r2SCAN+rVV10 run on body-centered orthorhombic beryllium hydride finished: calculated Eg = 5.89 eV
DFT-HSE06 run on Rb3Sc2US6 in C2/m finished: calculated Eg = 0.65 eV
HISS+SOC run on Mg8SiSn3, film, in (111) orientation,, about 12 Å thick, with mercury in place of the outermost magnesium (remark: doubtful: so small a gap may close between the k-points) finished: calculated Eg = 0.07 eV
B3LYP run on ilmenite sodium bismuthate, structure relaxed at the r²SCAN level finished: calculated Eg = 2.90 eV [experiment: optical gap = 2.6 eV (at an unstated temperature)]
GW (G0W0 from HSE06) run on beta-BaZn2As2 in I4/mmm finished: calculated Eg = 0.65 eV [experiment: band gap = 0.23 eV (tetragonal ThCr2Si2-type (beta), ceramic, four-probe dc conductivity)]
DFT-HSE06 run on CsAuC2 in P4/mmm finished: calculated Eg = 2.78 eV
OFR2 run on CaAlAs in I4/mmm finished: calculated Eg = 0.00 eV
DFT-HSE06 run on K2TiWN4 in I-4 finished: calculated Eg = 2.96 eV
DFT-HSE06 run on MgSnF4 in Cmc21 finished: calculated Eg = 5.62 eV
DFT-HSE06 run on LuB12H12 in C2/c finished: calculated Eg = 1.38 eV
HSE06, corrected for spin-orbit coupling run on BaTe4O9 in C2/c finished: calculated Eg = 4.31 eV
r2SCAN0 run on KZn7Pd7AuF48 in R3 finished: calculated Eg = 3.80 eV
DFT-PBEsol run on MgMoAu2 in P4/mmm, with the lattice vectors of MgMoIr2 finished: calculated Eg = 0.00 eV
DSH run on Si2H4O2SSe in Pc finished: calculated Eg = 5.54 eV
DD-RSH-CAM with spin-orbit coupling run on Y3AlO6 in Cmc21 finished: calculated Eg = 7.51 eV
DFT-HSE06 run on PdAgZnAl in P42/mmc finished: calculated Eg = 0.00 eV
WC run on VCo3B2 in P6/mmm finished: calculated Eg = 0.00 eV
DFT-HSE06 run on K4H2S in I41/amd finished: calculated Eg = 4.35 eV
DFT-HSE06 run on GaAl3SeTe5 in Pm, with the lattice vectors of GaSb3SeTe5 finished: calculated Eg = 0.78 eV
DFT-HSE06 run on Mg30CoNbO32 in P4/mmm finished: calculated Eg = 1.69 eV
DFT-r2SCAN run on Ca2Ni15Zn2 in R-3m finished: calculated Eg = 0.00 eV
PBEsol+U run on MgZn4Se2Te3 in I-4m2, under uniaxial strain of +1.2% in the [001] direction finished: calculated Eg = 1.06 eV
DFT-PBEsol run on Sr4TiCoO8 in Cmmm finished: calculated Eg = 0.00 eV
DD-RSH-CAM run on Ba4CdTe5 in I4/mmm finished: calculated Eg = 1.65 eV
DFT-HSE06 run on Zr2O2SeS in P21 finished: calculated Eg = 3.17 eV
DFT-HSE06 run on ScIn7O12 in R3 finished: calculated Eg = 3.21 eV
DFT-PBEsol run on Zn2STe in I-42d finished: calculated Eg = 1.47 eV [experiment: ZnS0.5Te0.5 (alloy): band gap = 2.36 eV]
HISS run on HfIrCu in Cmcm finished: calculated Eg = 0.00 eV
DFT-PBEsol run on Ga3Al2P5 in Imm2, on the lattice of Ga3Al2As5 finished: calculated Eg = 1.35 eV
vdW-DF-C09 run on NbIr2 in Cmcm finished: calculated Eg = 0.00 eV
rev-vdW-DF2 run on pyrite-type silicon diarsenide in Pa-3 finished: calculated Eg = 0.00 eV
DFT-HSE06 run on LaBrCl2 in P21/m finished: calculated Eg = 5.15 eV